DFT results

- MoNi2O5 in #9: r2SCAN+U E_f -1.52 eV atom⁻¹
- AuPd4Pt4 in #139: r2SCAN+SOC spin contribution to the magnetization 0.23 T
- Nb14RhTa in #123: vdW-DF2 average DOS within approximately ±0.4 eV of the Fermi level 1.166 states/eV per atom
- Br5Rb4Tl in #87: r2SCAN+rVV10 modulus of elasticity in shear 7.3 GPa, Young's modulus of elasticity 19.1 GPa, lateral contraction ratio ν 0.31, density ρ 4.01 g/cc, B 16.9 GPa, universal anisotropy index A^U 5.1
- MgNiIrIn in F-43m: DFT (PBEsol) density ρ 10.77 g/cc, Fermi-level density of states 0.52 per eV per atom
- C21H14BrFO2S in #2: r2SCAN+rVV10 average volume per atom 10.3 Å^3/atom
- As4SiSnZn2 in #121, electrons: HSE06+SOC absolute Seebeck coefficient S(T = 300 K) at doping level N = 1e+18 cm⁻³ -343 μV K⁻¹, absolute Seebeck coefficient S(T = 300 K) at doping level N = 1e+19 cm⁻³ -163 μV K⁻¹, absolute Seebeck coefficient S(T = 300 K) at doping level N = 1e+20 cm⁻³ -51 μV K⁻¹
- FeNi in #164: r2SCAN meta-GGA computed band gap 0.00 eV
- Ru3Ge7 in Im-3m: r2SCAN meta-GGA spectral bandwidth of optical hyperbolicity 0.00 eV, CIE 1976 a,b chroma 10, CIELAB lightness 68.5, a* (+ red, − green) 2, b* component in CIE L*a*b* color space -10, lowest principal plasma energy 3.08 eV
- Nb14WZn in #123, neutral vacant Nb site (VNb) (site 1 of 5), calculated in a cell of 32 atoms: HSE06 hybrid DFT average DOS within approximately ±0.4 eV of the Fermi level 0.902 states/eV per atom
- CuGeP2 in I-42d, +2% biaxial strain in the (001) plane: r2SCAN meta-GGA average DOS within approximately ±0.2 eV of the Fermi level 0.498 states/eV per atom, strain energy 4.597 meV per atom, avg. in-plane stress (+ = tension) 2.086 GPa
- GaPd in #221: MS1 average DOS within approximately ±0.2 eV of the Fermi level 0.333 states/eV per atom, avg. Fermi velocity vF 8.916 10⁵ m/s
- barium magnesium niobium oxide in #164: r2SCAN meta-GGA binding energy Eb of the Frohlich hole polaron 272 meV, large-polaron binding energy for electrons 188 meV
- La2Se4Sr in #122, 600 K: r2SCAN+rVV10 a-axis lattice thermal conductivity 0.99 W/(m K), κL along b 0.99 W/(m K), κph ∥ c 1.0 W/(m K)
- Fm-3m Cu(100) on Cmcm CaSO4(010): r2SCAN+rVV10 minimum interfacial distance 2.24 Å, interface dipole 0.75 eV
- C12H10CoN2O6 in #15: r2SCAN+rVV10 single-crystal elastic constant C46 1.4 GPa
- Al4Mn3Ni in #123: r2SCAN meta-GGA hyperbolic bandwidth 0.00 eV, average interband ε₂ between 800 and 2500 nm 35
- Cu3Ga8Sc3 in #71: r2SCAN meta-GGA unscreened free-carrier plasma energy ħω_p 2.93 eV, lowest of the three principal unscreened plasma energies 2.69 eV, energy of the lowest plasmon mode 14.76 eV, opaque-surface solar absorptance α_sol 41 %, T_lum (film thickness 10 nm) 15 %, hyperbolic bandwidth 0.00 eV
- Ge2Ni6P in #189: r2SCAN meta-GGA E_f -0.38 eV atom⁻¹
- Ni9PrSi2 in #141, elements: metals: r2SCAN meta-GGA ΔE for the lowest-energy site swap of two unlike atoms 0.98 eV
- YPS in #11: MACE-MPA-0 (machine-learned potential) average volume per atom 13.3 Å^3/atom; vs measured: volume = 12.79 Å³/atom (diffraction)
- Fm-3m SrO(100) on P63/mmc MoTe2(0001): r2SCAN+rVV10 work of separation 0.379 J m⁻², minimum interfacial distance 3.48 Å, interface dipole -0.544 eV
- AuPS4 in P-1: r2SCAN+rVV10 and r2SCAN electron–LO-phonon coupling constant αe 0.430, Eb (electron polaron) 21 meV, conduction-band polaron mass 0.90 m₀, hole polaron coupling constant (Froehlich alpha) 0.519, hole polaron binding energy 26 meV, m_pol (holes) 1.4 m₀
- amorphous lanthanum tantalum zirconium oxide (La0.78Ta0.14Zr0.08O1.68): r2SCAN+rVV10 (remark: a learned potential made the glass) Cahill-Pohl lower limit to the thermal conductivity at room temperature 0.73 W/(m K), κ_min (Cahill-Pohl, high-T limit) 0.78 W/(m K), vL 4.51 km s⁻¹, transverse acoustic velocity 2.24 km s⁻¹
- C4NbTi3 in #65: r2SCAN meta-GGA density of states at the Fermi energy 0.23 per eV per atom
- B2ReTi2 in #127: r2SCAN meta-GGA reflectivity (450 nm) 50 %, reflectivity (550 nm) 46 %, reflectivity (633 nm) 51 %, reflectivity (650 nm) 51 %
- K2GeSe3 in P-1, interstitial K, in the growth that favours it most: r2SCAN+rVV10 with HSE06 band edges ΔEf(q = +1) with the Fermi energy at the VBM 0.36 eV
- CoF6Li in #2: HSE06 hybrid DFT highest Co on-site moment magnitude within atom-centered spheres 1.65 Bohr magnetons
- ClFe3Na2O14P4Rb in #15: r2SCAN+U magnetization M 0.00 μB/atom
- CaEu2I6 in P-31m: r2SCAN+rVV10 energy separation to the next valence band of the same spin 0.00 eV, energy spacing ΔE between the α- and β-spin valence-band tops 2.46 eV
- Ru4Rh4Pt in I4/mmm: r2SCAN meta-GGA computed band gap with SOC 0.00 eV
- Hg3BeTe4 in I-42m: r2SCAN+rVV10 shifted to the HSE06 gap no(589 nm) 3.96, c-axis refractive index at 589 nm 3.85